DFT results

Compound  Space group  System  Functional  Remark  Highest zone-center phonon [cm-1]  experiment
In2AlP3  Imm2  -  PET-OMAD-S (machine-learned potential)  without LO-TO splitting  412  -
Al2 Ga1 N3  P3m1, no. 156  -  PET-OMAD-S (machine-learned potential)  without LO-TO splitting  767  -
ordered Ga$_{0.25}$Al$_{0.75}$Sb  P-4m2, no. 115  -  PBEsol  without LO-TO splitting  335  -
C2 V1 W1  P-4m2, no. 115  -  PBEsol  without LO-TO splitting  716  -
HfRuPdSi2  I-4m2  -  PBEsol  without LO-TO splitting  558  -
K4HgSb2  R-3m  -  r²SCAN+rVV10  without LO-TO splitting  192  -
TiTaAl2  P4/mmm  -  PBE  without LO-TO splitting  302  -
3R-CuAlO$_{2}$  -  -  PBEsol  without LO-TO splitting  754  highest zone-centre phonon = 767 cm⁻¹ (delafossite, powder, Raman spectroscopy)
rocksalt CsCl  -  -  PBEsol  without LO-TO splitting  98  CsCl (Pm-3m): highest zone-centre phonon = 101 cm⁻¹ (film, far-infrared transmission)
C1 Hf1 N3 Ti3  P4mm, no. 99  -  GFN1-xTB (tight binding)  without LO-TO splitting  557  -
Mo1 Nb1  Pm-3m, no. 221  -  PBE  without LO-TO splitting  248  -
WNbCSi  Pmm2  -  PET-OMat-S (machine-learned potential)  without LO-TO splitting  573  -
NaAu2  Fd-3m  -  revPBE+D3(BJ)  without LO-TO splitting  223  -
L12 TaCo$_{3}$  Pm-3m, no. 221  -  EAM (force field)  without LO-TO splitting  285  -
TiPdSi  F-43m  -  PBEsol  without LO-TO splitting  293  -
Ba2CuO2Cl  R-3m  -  PBEsol  without LO-TO splitting  645  -
GaAlSb2  P-4m2  +2.25% biaxial strain in the (001) plane  PBEsol  without LO-TO splitting  314  -
Co2ZrSi2  I4/mmm  at 10 GPa  PBEsol  without LO-TO splitting  558  -
sinhalite (MgAlBO$_{4}$)  -  -  HSE06  without LO-TO splitting  1102  -
lonsdaleite Ge  -  started as lonsdaleite  PET-OMAD-S (machine-learned potential)  without LO-TO splitting  285  highest zone-centre phonon = 299 cm⁻¹ (4-layer polytype, powder, Raman)
stannite-type ZnCu$_{2}$GeS$_{4}$  -  -  PET-OMAD-S (machine-learned potential)  without LO-TO splitting  363  -
Nb1 Si1 V1  P3m1, no. 156  -  PET-OMAD-S (machine-learned potential)  without LO-TO splitting  465  -
B2 LiAg  -  -  PET-OMAD-S (machine-learned potential)  without LO-TO splitting  338  -
rocksalt CsH  -  -  PBE  without LO-TO splitting  352  -